DFT results

At the PBEsol, harmonic, at constant volume level, Be2(BO3)(ClO2) [C2] shows a harmonic lattice specific heat at 298 K computed with the PBEsol functional of 130.5 J/(mol K). At the GGA-PBEsol level, rock-salt rubidium chloride (RbCl) shows an average linear CTE at 300 K of 38.08 ×10⁻⁶ K⁻¹, an overall Grueneisen parameter (T = 300 K) of 1.629, a CP(T = 300 K) of 51.74 J/(mol K) and a 298.15 K entropy of 95.38 J/(mol K). In experiments on it, the linear thermal expansion coefficient is 36.1 10⁻⁶/K (300 K), the Grüneisen parameter is 1.39 (NaCl structure, from thermal data), the heat capacity is 51.21 J/(mol K) (rock-salt, 298 K) and the standard entropy is 95.9 J/(mol K) (298 K). According to a learned potential, quasi-harmonic to first order, at constant pressure, on a structure that the potential relaxed and DFT didn't, LuNiCd2 [Cmcm] has a constant-pressure heat capacity at 300 K from a machine-learning potential of 99.6 J/(mol K). According to PET-OMAD-S (machine-learned potential), magnesite (magnesium carbonate) (MgCO3) has a lowest zone-center optical phonon frequency (negative if imaginary) of 212.1 1/cm, an average linear CTE at 300 K of 9.668 ×10⁻⁶ K⁻¹, an overall Grueneisen parameter (T = 300 K) of 1.152, a CP(T = 300 K) of 76.30 J/(mol K) and a 298.15 K entropy of 65.25 J/(mol K). Experimentally, it has a linear thermal expansion coefficient of 11 10⁻⁶/K (calcite type, mean, one-third of volume expansion), a Grüneisen parameter of 1.35 (single crystal, 298 K, thermodynamic, with Hill average bulk modulus), a heat capacity of 75.5 J/(mol K) (298.15 K, evaluated table of thermochemical data) and a standard entropy of 65.7 J/(mol K) (magnesite, 298.15 K).